Calculated properties

| formula | symmetry | case | method | remark | computed band gap [eV] | experiment |
|---|---|---|---|---|---|---|
| In6P3As2Sb | Pmm2, #25 | - | optB88-vdW | - | 0.00 | - |
| MnSbTe | P21/c, #14 | - | HSE | - | 0.00 | - |
| BaRh3Sn2 | P6/mmm, #191 | under biaxial strain of -1% in the (11-20) plane | r²SCAN+SOC | - | 0.00 | - |
| Rb2BaU2S7 | I4/mmm | - | r²SCAN+rVV10 | - | 1.18 | - |
| BiVO3 | P21/c, #14 | - | HSE | - | 2.49 | - |
| GaV4S8 | F-43m | - | r²SCAN0 | - | 2.37 | band gap = 0.26 eV (cubic lacunar spinel, single crystal, 300 K, infrared reflectivity) |
| SrSn2Se4 | Fdd2, #43 | r2SCAN+rVV10 optimized structure | PBE0 | it relaxed far from the starting structure | 2.52 | - |
| 2H-carborundum | P63mc, #186 | uniaxial strain ε = +0.5% along [11-20] | PBEsol+D3 | - | 2.11 | unstrained SiC (2H, P63mc): band gap = 3.2 eV |